Computed values

Q: What does GGA-PBEsol give for NaNbS3 [R-3, #148]?
A: The V/N is 22.1 Å³/atom.

Q: What does r²SCAN with HSE06 band edges give for B vacancy in Sr3SbBO3 [P63/mmc] (in the growth that favours it most)?
A: The formation energy at the VBM for charge state 0 is 7.18 eV, the formation energy at the VBM for charge state -1 is 7.25 eV, the formation energy at the VBM for charge state -2 is 8.09 eV and the formation energy at the VBM for charge state -3 is 9.36 eV.

Q: What does r2SCAN meta-GGA give for NiBiSb [Pmn21, #31]?
A: The imaginary part of the interband dielectric function at 3 eV is 17 and the imaginary part of the interband dielectric function at 5 eV is 6.0.

Q: What does PBEsol on HSE06 bands with spin–orbit coupling give for Mg2OS [Pmmn, #59] ((001) plane strained biaxially by -0.8%)?
A: The spherically averaged electron mobility μ_n (300 K) is 69.45 cm2/V·s, the average in-plane electron mobility at room temperature (strain plane) is 80.25 cm2/V·s and the μ_e,⊥(300 K) along the strain-plane normal is 47.86 cm2/V·s.

Task: estimate the r2SCAN meta-GGA result for Hf4Zr2FeAs2 [Amm2, #38].
Answer: V/N 18.9 Å³/atom

Q: What does r2SCAN meta-GGA give for Ta5RhIr4 [P4/mmm, #123]?
A: The shear modulus of elasticity is 109 GPa, the Young's modulus is 291 GPa, the Poisson's coefficient ν is 0.33, the mass density is 18.7 g/cc, the bulk modulus −V(∂P/∂V) is 287 GPa and the universal anisotropy is 0.84.

Task: estimate the r2SCAN meta-GGA result for AgZn2GaO4 [I-42m, #121].
Answer: gallium 4p occupation number per atom 0.8, mean energy of the filled gallium 4p states measured from the valence band edge -4.50 eV, oxygen 2p occupation number per atom 5.2 and mean energy of the filled oxygen 2p states measured from the valence band edge -3.41 eV

Task: estimate the r²SCAN+rVV10 result for monoclinic TaS3 (at 600 kelvin) (remark: metallic, and in good metals electrons carry most of the heat; the lattice part leaves out scattering by electrons, so may be too high).
Answer: lattice thermal conductivity κ_L 3.4 W/(m K), monoisotopic lattice thermal conductivity 3.5 W/(m K), lattice thermal conductivity of a polycrystal with 100 nm grains 2.6 W/(m K), lattice thermal diffusivity (D_lat) 1.6 mm²/s, C_V 2.13 MJ/(m³ K) and anharmonic linewidth/frequency (heat-capacity-weighted, %) 2.3

Task: estimate the r2SCAN meta-GGA result for Hf3Ni2Si3 [Cmcm, #63].
Answer: volume-normalised absorption cross-section of a small spherical particle in water over 400–700 nm 14 μm²/μm³ and volume-normalised absorption cross-section of a small spherical particle in water over 700–1350 nm 5.4 μm²/μm³

Task: estimate the r2SCAN meta-GGA result for Hf2BeB3 [P6/mmm, #191].
Answer: shear modulus of elasticity 220 GPa and Young's modulus 495 GPa

Q: What does HSE06 hybrid DFT give for SrPbO3 [R-3c, #167]?
A: The V/N is 14.6 Å³/atom.
Measurements on SrPbO3 (Pnma) find a volume of 14.54 Å³/atom (diffraction).

Task: estimate the r2SCAN meta-GGA result for Na2PbTeO6 [Pnn2].
Answer: average Bader volume of Na 8.2 Å^3, average Bader volume of Pb 14.5 Å^3, average Bader volume of Te 8.8 Å^3 and average Bader volume of O 15.3 Å^3

Task: estimate the r²SCAN+rVV10 result for PbAs2I8 [P-1, #2].
Answer: V/N 39.9 Å³/atom

Q: What does r²SCAN+rVV10 give for Ba2Hf3S8 [C2/m]?
A: The r.m.s. amplitude of vibration of barium parallel to the a axis at 298 K is 0.106 Å, the square root of the b-axis mean-square displacement of Ba at 298 K is 0.122 Å, the u_rms,∥c(Ba, 298 K) is 0.118 Å, the r.m.s. amplitude of vibration of hafnium parallel to the a axis at 298 K is 0.107 Å, the square root of the b-axis mean-square displacement of Hf at 298 K is 0.100 Å and the u_rms,∥c(Hf, 298 K) is 0.098 Å.

Task: estimate the r2SCAN meta-GGA result for MgHfIn2 [P4/mmm].
Answer: wavelength of the reflectance dip 720 nm and reflectivity at the bottom of the spectral dip 53 %

Q: What does r²SCAN+U give for Pb2CoWO6(10-1) surface [C2/m, #12] (2 O termination above O)?
A: The local magnetic moment of the topmost Co atoms is 2.47 μ_B.

Q: What does r2SCAN meta-GGA give for KB21H18 [C2, #5]?
A: The avg. Bader charge (K) is 0.90 e, the avg. Bader charge (B) is 0.48 e and the avg. Bader charge (H) is -0.61 e.

Task: estimate the r2SCAN meta-GGA result for Ga4Ti3O12 [C2/m, #12].
Answer: driving force (−ΔE) for reaction with solid copper 0.00 eV per Cu atom and first-step mass gain due to Cu uptake 0.0 %

Q: What does MACE-MPA-0 (machine-learned potential) give for Hf3ScTi4As4 [I4mm, #107]?
A: The bulk modulus K is 146 GPa.

Q: What does PET-OMat-S (machine-learned potential) give for TiNiAg [I4mm, #107] (remark: without LO-TO splitting)?
A: The highest Γ-point phonon frequency is 256 cm⁻¹.

Q: What does HSE06 hybrid DFT give for Ti4SnSiN2 [P-6m2]?
A: The electronic DOS in a window of about ±0.4 eV centered on the Fermi energy is 0.436 states/eV per atom.

Task: estimate the r²SCAN+rVV10 result for the P63/mmc TaS2(0001)/Pnma GeSe(100) interface (remark: this method failed a lab check: work of separation).
Answer: work of separation 0.437 J m⁻²

Q: What does r2SCAN meta-GGA give for SrCa2Zn3 [P4/mmm, #123]?
A: The maximum ρλ over the transport axes is 17.0 ×10⁻¹⁶ Ω m².

Q: What does r²SCAN+rVV10 give for I-42d CdSiAs2(101) on I-42d AgGaSe2(101), fit 2?
A: The work of separation is 0.70 J m⁻², the minimum atom–atom separation across the interface is 2.40 Å and the interface dipole is -0.05 eV.